Simulation summary

r2SCAN run on NaCl-type copper(I) chloride finished: calculated band gap Eg = 0.86 eV; vs observed: CuCl (F-43m): band gap 3.35 eV
PBEsol run on InN₄ScY₂ (R3̄m, #166) finished: minimum optical phonon frequency ω_min at the Γ point (imaginary modes negative) = 93.37 cm⁻¹, average electronic part of the relative permittivity = 9.879, orientation-averaged phonon thermal conductivity at 300 K = 8.305 W/(m K), basal-plane (⊥ c) lattice thermal conductivity at T = 300 K = 9.581 W/(m K), lattice contribution to the c-axis thermal conductivity at 300 K = 5.753 W/(m K), isotopically pure lattice thermal conductivity κ_pure at 300 K, averaged over x, y and z = 8.308 W/(m K)
HSE06 run on AlF₅RbTl (Pmmm, #47) finished: calculated band gap Eg = 5.82 eV
an optimally tuned hybrid (PBE-based) run on SrCd2P2 (P-3m1) finished: tuned short-range Hartree–Fock exchange fraction = 19.4 %, quadratic spread of the Wannier function used to tune the functional = 3.88 Å²
PET-MAD corrected by r²SCAN+rVV10, by classical dynamics run on Br₆CsCuHf (P1, #1), element: Cu, temperature: 600, vacancies: 0 (remark: an upper limit) finished: log₁₀ of the 600 K Cu self-diffusivity D* (defect-free lattice, may be an upper limit) = -5.69 log₁₀ of cm²/s, log σ_ion (or upper bound) for Cu in the ideal lattice from DFT-corrected MLIP MD at T = 600 K = -1.53 S/cm
r²SCAN+rVV10 run on hydrogen silsesquioxane (R3̄, #148) finished: ΔEf = -1.93 eV per atom
PBEsol+DMFT at 600 K with a fixed double counting run on Cr₆Ni₁₆Si₇ (Fm3̄m, #225), double counting: fixed, kelvin: 600 finished: share of the density of states projected onto magnetic ions at the poorer gap edge in dynamical mean-field theory (0 if there is no gap or a wide band sets it) = 0.0 %
PBE run on Ir₂MgV (Fm3̄m, #225) finished: energy of the lowest non-ferromagnetic order relative to the ferromagnetic state = 4 meV per magnetic atom
r2SCAN run on tetragonal double perovskite barium yttrium tantalate finished: ρ = 7.05 g cm⁻³, E_compound − E_competing phases = -85 meV/atom, cohesive energy = 6.80 eV per atom
r2SCAN run on Ir₂Zn₃ (R3̄m, #166) finished: ρ = 13.83 g cm⁻³, cohesive energy = 3.89 eV per atom, density of states at the Fermi level = 0.42 per eV per atom
r2SCAN run on SiSn₃ (F4̄3m, #216) finished: calculated band gap Eg = 0.00 eV
DD-r²SCANH run on BeV2SiO8 (P-4) finished: smallest vertical gap relative to the band gap Eg, both from DD-r2SCANH = 0.00 eV
HSE06 with spin-orbit coupling where it matters run on LiSSi (P3̄m1, #164) finished: me* = 0.23 m0
PET-OMat-S+D3(BJ) (machine-learned potential) run on ZB indium phosphide, biaxial ε∥ = -1.5%, (001) plane finished: strain energy Es = 3.097 meV/atom, mean in-plane stress σ∥ (positive = tensile) = -1.306 GPa
r2SCAN run on AgGaLa (I4₁md, #109) finished: net magnetization = 0.00 μB per atom
PBE run on Cr₂Si₆V (C222, #21) finished: calculated band gap Eg = 0.00 eV
r²SCAN with independent particles and r²SCAN's gap run on HgHfF6 (R-3), gap: own, wavelength: 589, thickness: 500 finished: ε∞ (IPA) = 2.50
r2SCAN run on B2 thorium monoantimonide finished: ρ = 10.09 g cm⁻³, cohesive energy = 5.18 eV per atom, density of states at the Fermi level = 0.498 per eV per atom
r²SCAN+rVV10 run on RbHg2SbBr2 (Amm2) finished: mean atomic volume = 36.6 Å3/atom
a learned potential, quasi-harmonic to first order, on a structure that the potential relaxed and DFT didn't run on Y4Ge3 (I-43d) finished: average linear thermal expansion coefficient at 300 K (machine-learning potential) = 9.5 ×10⁻⁶ K⁻¹, mean αL (ML potential, 300–1000 K) = 9.8 ×10⁻⁶ K⁻¹, Grüneisen parameter γ at 300 K (MLIP) = 1.31, thermal pressure coefficient αK_T at 300 K (MLIP) = 2.13 MPa/K, lattice thermal expansion coefficient (1/a)(da/dT) at 300 K with an ML potential = 9.5 ×10⁻⁶ K⁻¹, linear thermal expansion coefficient along the b axis at 300 K from a machine-learned potential = 9.5 ×10⁻⁶ K⁻¹
r2SCAN run on TiW3 (P4/mmm) finished: ρ = 15.71 g cm⁻³, cohesive energy = 7.17 eV per atom, density of states at the Fermi level = 0.67 per eV per atom
PBE run on NaSe₂Y (R3̄m, #166), in the unit cell of NaInSe₂ finished: calculated band gap Eg = 1.65 eV
PBEsol run on Ge₂HfO₈Si (Pm, #6) finished: lattice parameter along the a axis = 4.465 Å, unit-cell edge length b = 2.919 Å, unit-cell edge length c = 8.996 Å, ρ = 6.796 g cm⁻³, avg. NN distance rNN = 1.870 Å, lattice angle β of the conventional cell = 90.58 deg
r²SCAN+D4 run on AsBr₄GeH₃ (P2₁, #4) finished: mean atomic volume = 26.1 Å3/atom
HSE06 run on dolomite-type barium titanium borate finished: calculated lowest direct bandgap = 4.37 eV, ρ = 4.16 g cm⁻³
SevenNet-0+D3(BJ) (machine-learned potential) run on tin disulfide, 2D sheet, two monolayers stacked with a 180° twist, sulfur above sulfur finished: bilayer E_bind per unit area = 0.156 J m-2
r²SCAN+D3(BJ) run on w-BN (P63mc), at 9 GPa finished: mean atomic volume = 5.7 Å3/atom; vs observed: BN (F-43m) at ambient pressure: volume 5.91 Å³/atom (diffraction)
PBE run on CCdS₃ (R3̄c, #167) finished: bulk modulus K = 46 GPa
r2SCAN run on MnPt3Si (P4/nmm) finished: calculated band gap Eg = 0.00 eV
PBE run on alpha-Sn (Fd-3m), at 1.5 GPa finished: density of states within about 0.2 eV of the Fermi energy = 0.067 states/eV per atom
LDA run on C₃Ti₂V (I4/mmm, #139) finished: stiffness matrix element C33 = 647.4 GPa, stiffness matrix element C44 = 194.7 GPa, isotropic Poisson ratio (VRH) = 0.214, longitudinal sound velocity vl (polycrystalline) = 10.37 km s⁻¹, polycrystalline transverse sound velocity = 6.253 km s⁻¹, θD from the mean sound velocity = 979.6 K
r²SCAN+rVV10 run on nickel(II) telluride (F4̄3m, #216) finished: ρ = 6.89 g cm⁻³, E_compound − E_competing phases = 159 meV/atom, cohesive energy = 3.76 eV per atom, density of states at the Fermi level = 0.88 per eV per atom; vs observed: NiTe (NiAs type, P63/mmc): density 8.5 g/cm³ (X-ray density, X-ray powder diffraction); NiTe (P63/mmc): cohesive energy 660 kJ/mol (heats of formation)